Simulation summary

1. ceria (cerium dioxide) (Fm-3m), (111) facet, film 6.2 angstroms in thickness: PBEsol+D3(BJ) theoretical minimum vertical band gap 1.968 eV; vs expt.: bulk CeO2 (fluorite, Fm-3m): smallest direct gap = 3.37 eV (powder, diffuse reflectance)